compound & symmetry & experiment & functional & electronic band gap at the r2SCAN level without SOC [eV] \\
\hline
hexagonal Ca10Si3O24S3F2 & P-6, no. 174 & - & r²SCAN & 5.32 \\
monoclinic TeAt3 & C2/m, no. 12 & - & r²SCAN & 1.02 \\
orthorhombic SnTiK2O4 & Pmmn, no. 59 & - & r²SCAN & 2.94 \\
monoclinic C12H12N6O8 & P2_1/c, no. 14 & - & r²SCAN & 2.70 \\
orthorhombic AuRbTe & Pmma, no. 51 & - & r²SCAN & 1.21 \\
rhombohedral Cd3CeCs2F12 & R-3m, no. 166 & - & r²SCAN & 1.17 \\
rhombohedral Hg2LiRbCl6 & R-3, no. 148 & - & r²SCAN & 3.09 \\
monoclinic AuRbPSe2S & C2/m, no. 12 & - & r²SCAN & 1.40 \\
triclinic NbAgS3 & P-1, no. 2 & - & r²SCAN & 0.24 \\
triclinic C12H11BrO4 & P-1, no. 2 & - & r²SCAN & 2.07 \\
triclinic AgSbH2F8 & P-1, no. 2 & - & r²SCAN & 2.94 \\
Li2O2 & Immm & Li2O2 (P63/mmc): optical gap 3.0 eV (powder, 295 K, UV/Vis diffuse reflectance) & r²SCAN & 2.50 \\
monoclinic Na2Si2O5 & P2_1/c, no. 14 & - & r²SCAN & 5.26 \\
tetragonal ZrNa6O5 & I4mm, no. 107 & - & r²SCAN & 3.21 \\
orthorhombic Al2GeSe4 & Cccm, no. 66 & - & r²SCAN & 1.76 \\
monoclinic ScLaRb2S4 & P2/m, no. 10 & - & r²SCAN & 2.36 \\